DFT results

Calculations on CaIrO₄ (No. 7) with r²SCAN yield an electron effective mass of 2.10 m_e.

Calculations on delafossite silver iron oxide (No. 166) with r2SCAN+U yield a mean Bader charge (Ag) of 0.53 e, a mean Bader charge (Fe) of 1.92 e and a mean Bader charge (O) of -1.23 e.

Calculations on zircon-type ytterbium vanadate with HSEsol yield a magnetic moment of 0.17 μB/atom.

Calculations on As₂O₂Se₃Sr₂ (No. 12) with GGA-PBEsol (remark: doubtful) yield a mean electronic relative permittivity of 12.52 and a long-wavelength refractive index (mean over directions) of 3.538.

Calculations on a (001) slab of BaPdSn (No. 14) (BaSn-terminated, with Pd beneath) with r²SCAN yield a work function of 3.15 eV.

With r²SCAN, we obtain for the ReSi–Ge (110) interface an interface energy of 1.51 J/m².

With r2SCAN+rVV10, we obtain for Ge₂HfO₆ (No. 15) a formation energy of -2.46 eV/atom.

Calculations on NbSe₄V (No. 187) with r2SCAN+rVV10 yield a permittivity at 633 nm (ε1) of 10 and a permittivity at 633 nm (ε2) of 10.

With r²SCAN, we obtain for ordered RuSi₀.₅Ge₀.₅ (No. 4) a lattice constant a of 4.773 Å, a lattice constant b of 4.781 Å, a lattice constant c of 4.791 Å, a density of 9.201 g/cm³, a mean distance to the nearest neighbour of 2.410 Å and a β of the conventional cell of 90.98 °.

With PET-OMat-S (machine-learned potential), we obtain for ordered Hg₀.₅Zn₀.₅Te (No. 115) (-3% (001) biaxial strain) a mean lattice thermal conductivity at 300 K of 1.528 W/(m K), a lattice thermal conductivity across the c axis at 300 K of 1.657 W/(m K), a lattice thermal conductivity along the c axis at 300 K of 1.270 W/(m K) and a mean lattice thermal conductivity at 300 K with a single isotope of each element of 1.539 W/(m K).

With r²SCAN, we obtain for Ca3Y2ScSe6 (C2/m) a calculated band gap of 0.00 eV.

With r²SCAN, we obtain for calcium dicarbide-III a highest polar longitudinal frequency of 417 cm-1.

With r²SCAN, we obtain for B₂₆Li₂Sr₃ (No. 65) a density of 3.06 g/cm³, an energy above competing phases of 43 meV/atom and a cohesive energy of 5.86 eV/atom.

With r2SCAN with HSE06 band edges, we obtain for N_{O} in B₃Ca₅FO₉ (No. 8) (Wyckoff position 4b at (0.43, 0.23, 0.24), most favourable chemical potential limit for the defect) a formation energy with Fermi level at valence band top (charge +2) of 1.77 eV, a formation energy with Fermi level at valence band top (charge +1) of 1.33 eV, a formation energy with Fermi level at valence band top (charge 0) of 2.15 eV and a formation energy with Fermi level at valence band top (charge -1) of 4.84 eV.

With r²SCAN, we obtain for As₃SeZr₂ (No. 99) a band centre from the Fermi level (filled shells, Se 4p) of -4.35 eV.

Calculations on electrons as charge carriers in HPC-bismuth sesquioxide with r2SCAN+SOC yield a Seebeck coefficient at 300 K (doping 1e+18 per cm³) of -422 μV/K, a Seebeck coefficient at 300 K (doping 1e+19 per cm³) of -229 μV/K, a Seebeck coefficient at 300 K (doping 1e+20 per cm³) of -106 μV/K and a Seebeck coefficient at 300 K (doping 1e+21 per cm³) of -36 μV/K.

Calculations on BrCa₂CrO₃ (No. 129) with rVV10 (remark: not the ground state) yield a formation energy of -2.63 eV/atom.

With r²SCAN, we obtain for a (100) slab of IrO₄Ti (No. 31) (slab thickness = 9.2 Å) a surface energy of 2.05 J/m2.

With r2SCAN+rVV10, we obtain for C2H3AgN4 (C2/c) (remark: without LO-TO splitting) a highest zone-center phonon of 3126 cm-1.

With PBEsol+DMFT, we obtain for SnMoS4 (Cm) a largest lasting moment of a d shell in the paramagnet of 0.208 μB, a largest instantaneous moment of a d shell of 1.772 μB and a mass enhancement of the quasiparticles of 1.139.

With r2SCAN+U+rVV10, we obtain for caledonite Pb₅Cu₂(CO₃)(SO₄)₃(OH)₆ a formation energy of -1.42 eV/atom.

With HSE, we obtain for CaH₆RuTb (No. 216) a volume of 10.1 Å³/atom.

Calculations on Rh₄SnVZn₂ (No. 123) with r²SCAN yield a log moment slope with log volume of 1.74 and a hydrostatic bulk modulus of 199 GPa.

Calculations on Pb substituting for Hg in HgO (P3221) (1 in 12) with LDA (remark: doubtful: it includes the strain energy of another functional's geometry) yield a substitution energy of -1.46 eV.

Calculations on F₉Mg₂PbRb₃ (No. 164) with r²SCAN yield an electron effective mass of 3.60 m_e.

Calculations on orthorhombic calcium zirconium trioxide (No. 62) with revPBE+D3 yield a volume of 12.9 Å³/atom. Measurements on it find a volume of 12.87 Å³/atom (diffraction).

Calculations on neutral V_{O} in MoO₆Y₂ (No. 142) (Wyckoff site 32g, x = 0.17, y = 0.07, z = 0.84, oxygen-rich environment) with r²SCAN yield a unrelaxed formation energy of 5.39 eV and a change of net moment of 0.0 μB.

Calculations on holes in defect chalcopyrite HgGa2Te4 (I-4) with HSE06+SOC yield a highest power factor over relaxation time (with a coefficient of at least 100 microvolt per K, 300 K) of 4.0 ×10¹⁰ W/(m K² s) and a highest power factor over relaxation time (with a coefficient of at least 100 microvolt per K, 600 K) of 19 ×10¹⁰ W/(m K² s).

Calculations on V_{Ca} in γ-dicalcium germanate (Wyckoff site 4a, x = 0, y = 0, z = 0) with r2SCAN with HSE06 band edges (remark: further charges may be stable) yield a zero phonon line (electron capture at charge -1) of 3.06 eV, a relaxation energy (electron capture at charge -1) of 1.17 eV, a mean phonon energy (electron capture at charge -1) of 57 meV, a lower bound on the Huang Rhys factor (electron capture at charge -1) of 20.7, a classical barrier to nonradiative capture (electron capture at charge -1) of 0.76 eV and an emission peak if radiative (electron capture at charge -1) of 1.89 eV.

Calculations on simple hexagonal elemental silicon with r²SCAN yield a volume of 15.0 Å³/atom. Measurements on Si (Fd-3m) find a volume of 20.02 Å³/atom (298 K, diffraction).

With r2SCAN+rVV10, we obtain for NaP₂Se₆V (No. 5) a formation energy of -0.58 eV/atom.

With LDA, we obtain for a sheet of NiO2 (two layers, turned 180°, O over Ni) a binding energy of the two layers of 0.173 J/m².